Calculated properties

crystal & symmetry & case & functional & remark & result & measured \\
\hline
monoclinic AlCa₂Sn & P2₁/m & - & DFT (r2SCAN) & - & elastic tensor component C46 1.5 GPa & - \\
cubic ClFH₈N₂ & F4̄3m & - & r²SCAN+D3(BJ) & doubtful: it includes the strain energy of another functional's geometry & heat of formation -0.8 eV per atom & - \\
CuAlGe2S6 & C2/c & - & DFT (r2SCAN) & - & density of states effective mass for electrons 0.82 m₀; effective conduction band density of states (300 K) 1.9e+19 per cm³; gap to the next-higher conduction band 0.12 eV; mh* 1.9 m₀; valence-band density-of-states effective mass 3.3 m₀; valence band effective density of states Nv at 300 K 1.5e+20 per cm³ & - \\
orthorhombic Mo₆Nb₅Sc & Immm & - & DFT (r2SCAN) & - & product of resistivity and electron mean free path along the least favourable axis 9.19 ×10⁻¹⁶ Ω m² & - \\
orthorhombic CaCuNpSe₃ & Cmcm & - & DFT (r2SCAN) & - & valence band effective density of states Nv at 300 K 1.4e+19 per cm³; E(VB) − E(VB−1) in the spin channel of the valence-band maximum 0.04 eV; absolute energy difference between the majority- and minority-spin VBMs 0.98 eV & - \\
monoclinic Cu₂La₄MoO₁₂Zn & C2/m & - & r²SCAN+U & - & distance to the convex hull 18 meV per atom; theoretical density 5.72 g/cm^3 & - \\
Li2NbBr6 & R-3 & - & r²SCAN+rVV10 shifted to the HSE06 gap & - & calculated absorption onset energy minus bandgap 0.12 eV; α_dir(589 nm) 0.00 per μm; ideal solar cell efficiency η (thickness L = 0.5 μm, direct absorption) 17.6 % & - \\
hexagonal Ba₃O₉Pd₂Y & P6₃/mmc & - & DFT (r2SCAN) & - & Curie temperature TC 55 K; TMF 85 K; Weiss temperature 85 K; magnon bandwidth W 163 meV & - \\
hexagonal NaPRb₂ & P6₃/mmc & - & vdW-DF3-opt2 & doubtful: the gap is so narrow that the bands may be inverted & electron band mass 0.11 m₀ & - \\
FrRbSeS3 & Cm & - & HSE12s & - & average DOS within approximately ±0.4 eV of the Fermi level 0.309 states/eV per atom & - \\
monoclinic As₂SSe₂ & C2/m & V_Se center, 4i site at (0.48, 0, 0.72) & r²SCAN+rVV10 with HSE06 band edges & further charges may be stable & trap level Et − Ev (+2/-2) 0.55 eV; trap depth Ec − Et (+2/-2) 0.56 eV & - \\
La₂₀Al₂₀O₆₀ glass & - & Ti_La center, mean of the individual site values & DFT (r2SCAN) & the same calculation in HSE06 failed its lab check; a learned potential made the glass & trap level Et − Ev (+1/0) 3.05 eV; trap level Et − Ev (0/-1) 3.91 eV & - \\
Sr2Cu4AlSi & P-3m1 & - & DFT (r2SCAN) & - & real permittivity ε′ at 633 nm -8.5; ε2 at 633 nm 11 & - \\
orthorhombic CoC₂N₄H₂ & Pnnm & - & r²SCAN shifted to the HSE06 gap & - & static index of refraction (electronic only) 1.83; high-frequency dielectric constant 3.36; real part of the complex refractive index at 589 nm 1.87; birefringence Δn at long wavelengths 0.391; birefringence at 589 nm 0.407; Abbe number 32 & - \\
rhombohedral HfMg₃Ni₈ & R3m & - & DFT (r2SCAN) & - & interband contribution to ε2 at 3 eV 11; interband contribution to ε2 at 5 eV 7.5 & - \\
monoclinic NbS₆Zr₂ & C2/m & - & r²SCAN+rVV10 & - & heat of formation -1.6 eV per atom & - \\
orthorhombic BiCaMgO₄ & Imma & - & hybrid DFT (HSE06) & - & calculated fundamental gap including spin–orbit effects 0.00 eV & - \\
hexagonal Al₃CuSn₂Y₃ & P6̄2m & - & DFT (r2SCAN) & - & product of resistivity and electron mean free path along the least favourable axis 26.0 ×10⁻¹⁶ Ω m² & - \\
cubic In₂MnO₄ & Fd3̄m & - & hybrid DFT (HSE06) & - & calculated min. direct gap 2.38 eV & - \\
orthorhombic Sb₈W₇ & Pmna & NM calculation & r²SCAN+rVV10 & - & atomic volume 23 Å3/atom & - \\
orthorhombic S₂Y₃Zn & Immm & - & DFT (r2SCAN) & - & atomic volume 22 Å3/atom & - \\
tetragonal AsCl₇Rb₃ & P4/mbm & - & r²SCAN+rVV10 & - & heat of formation -1.6 eV per atom & - \\
monoclinic As₄Hf₂Ni₂Pd₂V & Pm & - & DFT (r2SCAN) & - & magnetization M 0.0 μB/atom & - \\
Zr₃₃.₃₃O₆₆.₆₇ glass & - & Pb_Zr center & hybrid DFT (HSE06) & this method failed its lab check; a learned potential made the glass; the carrier often lies away from the defect & standard deviation of the (+1/0) trap level above EV among sites 0.20 eV & - \\
Ba2Bi2O5 & P21/c & Sn on Bi's site & hybrid DFT (HSE06) & - & trap level Et − Ev (+1/-1) 1.87 eV; trap depth Ec − Et (+1/-1) 1.14 eV & - \\
orthorhombic Co₂F₈FeNa & Cmmm & - & r²SCAN+U & - & density of states effective mass for electrons 25 m₀; effective conduction band density of states (300 K) 3.1e+21 per cm³; gap to the next-higher conduction band in the same spin channel 0.00 eV; mh* 42 m₀; valence-band density-of-states effective mass 22 m₀; valence band effective density of states Nv at 300 K 2.5e+21 per cm³ & - \\
triclinic NaS & P1̄ & - & DFT (r2SCAN) & without LO-TO splitting & highest optical phonon frequency at Γ 464 cm⁻¹ & NaS (P63/mmc): highest zone-centre phonon 450 cm⁻¹ (powder, Raman) \\
tetragonal AsNi₅Si & P4/mmm & - & hybrid DFT (HSE06) & - & lowest zone-centre optic mode frequency (negative when imaginary) 142.4 cm⁻¹ & - \\
tetragonal BiFeO₄ & I4₁/a & under an applied pressure of 6 GPa & r²SCAN+rVV10 & - & calculated bandgap 0.0 eV & - \\
orthorhombic As₄Rb₂SiZn₃ & C222 & - & r²SCAN+rVV10 & - & atomic volume 24 Å3/atom & - \\
orthorhombic H₇K₃Os & Fmm2 & 189Os Mössbauer spectrum & DFT (r2SCAN) & - & Os isomer shift relative to a ¹⁸⁹Ir source 0.10 mm/s & - \\
tetragonal FePt₂ & I4/mmm & (0 0 1) surface plane & DFT (r2SCAN) & - & specific surface energy 1.6 J m-2 & - \\